When the barium magnesium tungsten oxide Ba3MgW2O9 (space group C2, monoclinic) is calculated with r²SCAN+U, the net moment is 0.00 μB per atom. We ran r2SCAN meta-GGA on PdRhIrO6 (space group P-31c) and found that its electrons per atom (filled shells, Pd 4d) is 8.1, its band centre from the Fermi level (filled shells, Pd 4d) is -3.67 eV, its electrons per atom (filled shells, Rh 4d) is 7.0, its band centre from the Fermi level (filled shells, Rh 4d) is -3.54 eV, its electrons per atom (filled shells, Ir 5d) is 6.4 and its band centre from the Fermi level (filled shells, Ir 5d) is -4.49 eV. When Na2CrCl4 (space group P21/c) is calculated with r²SCAN+U, the mean on site force constant (Na) is 29 N/m, the mean on site force constant (Cr) is 127 N/m and the mean on site force constant (Cl) is 62 N/m. We ran r²SCAN+U on the (10-12) surface of InMoO4 (space group P-3m1) (ending in O over O) and found that its surface energy is 0.28 J/m². In the lab, MnAl (L1_0, P4/mmm) shows a saturation magnetisation of 0.704 T. In the lab, MnAl (τ, P4/mmm) shows an ordered moment of 1.94 μB (for Mn). We ran r2SCAN meta-GGA on MnAl intermetallic (space group P42/mmc, tetragonal) and found that its largest atomic moment is 3.24 μB, its magnetisation is 1.25 T, its size of the spin polarisation at Fermi level is 25 % and its lead of parallel spins over the best other order is 12 meV per magnetic atom. When La2MoO6 (space group I41/acd) is calculated with r2SCAN meta-GGA, the rms displacement along one axis at 0 K (La) is 0.032 Å, the rms displacement along one axis at 0 K (Mo) is 0.038 Å and the rms displacement along one axis at 0 K (O) is 0.061 Å. When electrons in the conduction band of MoP2O8 (space group P21212, orthorhombic) is calculated with HSE06+SOC (remark: The electrons are so heavy that they may hop rather than move in bands, which the calculation assumes), the highest power factor over relaxation time (300 K) is 9.8 ×10¹⁰ W/(m K² s), the highest power factor over relaxation time (600 K) is 9.8 ×10¹⁰ W/(m K² s) and the highest power factor over relaxation time (900 K) is 8.4 ×10¹⁰ W/(m K² s). We ran r²SCAN with HSE06 band edges on Li on Zn's site in Sr2ZnPdO5 (space group Cmc21) (in equilibrium with the phases into which the crystal would decompose) (remark: further charges may be stable) and found that its formation energy with Fermi level in mid gap is 1.11 eV. We ran r2SCAN meta-GGA on BaPt3Al2 intermetallic (space group P6/mmm, hexagonal) and found that its mean Bader charge (Ba) is 1.29 e, its mean Bader charge (Pt) is -1.72 e and its mean Bader charge (Al) is 1.93 e. We ran PBEsol+SOC on MnFe2Al3 intermetallic (space group P4/mmm, tetragonal) (P = 12 GPa) and found that its density of states within about 0.2 eV of the Fermi level is 0.935 states/eV per atom, its largest spin moment on one atom is 1.993 μB and its largest orbital moment on one atom, in size is 0.042 μB. When a neutral Fe monovacancy (V_Fe) in iron titanium sulfide FeTi4S8 (space group C2/m, monoclinic) (Fe-rich chemical potentials) is calculated with r2SCAN meta-GGA, the unrelaxed formation energy is 0.70 eV and the change of net moment is -2 μB. We ran r²SCAN+U, at the ground state's structure on CaHf(CN2)3 (space group R3c, rhombohedral) and found that its estimated depth of Ce³⁺'s 5d level below the conduction band is 0.60 eV. We ran HSE06 hybrid DFT on the cesium gadolinium yttrium oxide Cs2GdYO4 (space group P-3m1, trigonal) and found that its theoretical band gap is 4.20 eV. When Sr4ScV3O12 (space group I4/mmm) is calculated with r²SCAN+U, the Curie Weiss temperature is 70 K. We ran r2SCAN meta-GGA on ordered Cu4Te0.5S2.5 (space group F-43m, cubic) and found that its interband ε2 (3 eV) is 3.1 and its interband ε2 (5 eV) is 9.6. Experiment gives Cs3Sb2I9 (P-3m1) a volume of 46.04 Å³/atom (diffraction). When Cs3Sb2I9 (space group P-3m1) is calculated with DFT (PBE), the volume is 49.6 Å³ per atom.